CoSbTe (Pmn2_1) | DFT (r2SCAN) | formation energy from the elements: -0.2 eV/atom
LiCuP (I4/mmm) | DFT-PBEsol | density ρ: 3.32 g cm⁻³ | N(EF): 0.38 per eV per atom
fluorite-type vanadium dihydride, -0.5% biaxial strain in the (001) plane | DFT-PBE | D(E) averaged from about 0.2 eV below to about 0.2 eV above EF: 0.481 states/eV per atom | average Fermi velocity: 3.387 10⁵ m/s | unscreened plasma energy averaged over polarisation directions: 5.009 eV | in-plane Drude plasma frequency: 4.987 eV | Drude plasma energy ħω_p along the c axis: 5.053 eV | directionally averaged resistivity–mean free path product: 7.173 10⁻¹⁶ Ω m²
RbK2Se3 (Amm2) | r2SCAN+rVV10 | formation energy from the elements: -1.1 eV/atom
ScNb3Ru4 (R-3m) | DFT (r2SCAN) | formation energy from the elements: -0.4 eV/atom
half-Heusler TiNiSi | DFT-PBE | formation energy from the elements: -0.8 eV/atom
Zr2SnB2 (P-6m2) | a learned potential, quasi-harmonic to first order, on a structure that the potential relaxed and DFT didn't | direction-averaged linear CTE at 300 K (MLIP): 6.6 ppm/K | MLIP-predicted mean CLTE, 300 K to 1000 K: 7.7 ppm/K | mean Grüneisen constant at 300 K using a machine-learned force field: 1.47 | constant-volume temperature derivative of pressure at 300 K from a machine-learned force field: 3.20 MPa/K | linear thermal expansion coefficient along the a axis at 300 K from a machine-learning potential: 6.9 ppm/K | linear thermal expansivity parallel to b at T = 300 K (machine-learned force field): 6.9 ppm/K
beryllium tungstate (BeWO4) (F-43m) | DFT-PBEsol | effective mass of electrons: 2.92 m_e
tetragonal tin monophosphide | PET-OMat-S (machine-learned potential) | cell volume per atom: 23 A^3/atom
LiVI3 (R3c) | DFT (r2SCAN) | net spin moment: 0.6 μB/atom
α′-Ag3In (Pm-3m) | vdW-DF-C09 | cell volume per atom: 18 A^3/atom; vs observed: volume 17.79 Å³/atom (diffraction)
ZnRhTe2Cl (R3m) | the learned potential PET-MAD, at its own relaxed structure and not DFT's | mean atomic volume of the MLFF-optimized structure: 25.26 A^3/atom | MLFF-predicted E_form after MLFF relaxation: -0.536 eV/atom | energy relative to competing phases from a machine-learning potential at its own optimized geometries: 225 meV/atom